Simulation summary

LuTi2Al3Ga (Fmm2); HSE06; calculated VBM–CBM gap 0.00 eV
Re2O7 (P212121); HSEsol; calculated VBM–CBM gap 4.32 eV
WCr2PtC (P4/mmm), +1% biaxial strain in the (001) plane; r2SCAN; calculated VBM–CBM gap 0.00 eV
SrAg2F8 (I422); HSE06; calculated VBM–CBM gap 3.60 eV
BaS3 (P21212); r²SCAN+rVV10; calculated VBM–CBM gap 1.24 eV; vs experimental value: BaS3 (P-421m): band gap = 2.51 eV (nanostructure, diffuse reflectance)
LiMgPO4 (Pnma); r²SCAN0; calculated VBM–CBM gap 8.98 eV
Zn2C (P63/mmc), on the lattice of Al2C; HSE06; calculated VBM–CBM gap 0.00 eV
SnGe2Se6 (C2/m), on the lattice of SnPt2Se6; HSE06; calculated VBM–CBM gap 0.00 eV
CsN3S2O4 (P21/c); HSE06; calculated VBM–CBM gap 3.97 eV
Ba2ZnSn (Fm-3m); r2SCAN; calculated VBM–CBM gap 0.00 eV
Ag9InSn2 (P-6m2); rev-vdW-DF2; calculated VBM–CBM gap 0.00 eV
CoPd (Pmma), +1.5% biaxial strain in the (001) plane; vdW-DF; calculated VBM–CBM gap 0.00 eV; vs experimental value: unstrained Pd0.5Co0.5 (alloy): band gap = 0 eV (metallic, no gap)
Mg2Hg4Se5S (Cm), +1.5% biaxial strain in the (100) plane, other dimensions held; HSE06; calculated VBM–CBM gap 1.04 eV
Au3Si (Cmmm); HSE06; calculated VBM–CBM gap 0.00 eV
ordered Cd0.5Zn0.5O (Cm); HSE06; calculated VBM–CBM gap 1.38 eV
Pd2Au5In (Pbam); HSE06; calculated VBM–CBM gap 0.00 eV
NiMn5Cl12 (C2/m); HSE06; calculated VBM–CBM gap 3.78 eV
PbCrPa2O8 (Cmmm); HSE06; calculated VBM–CBM gap 0.72 eV
SnSiGe2 (P3m1); HISS; calculated VBM–CBM gap 0.41 eV
C2H4O2SSe (Pc), at 4.5 GPa; r²SCAN+rVV10+SOC; calculated VBM–CBM gap 3.03 eV
Hf3MoC4 (Pm-3m); PBEsol; calculated VBM–CBM gap 0.00 eV
Mn3Sn3Te2O16 (Cm); HSE06; calculated VBM–CBM gap 1.44 eV
NaGe2N3 (Cmc21); HSE06; calculated VBM–CBM gap 4.02 eV
Mg2Sc2O5 (P63/mmc), -3% uniaxial strain along [1-100]; HSE06; calculated VBM–CBM gap 4.50 eV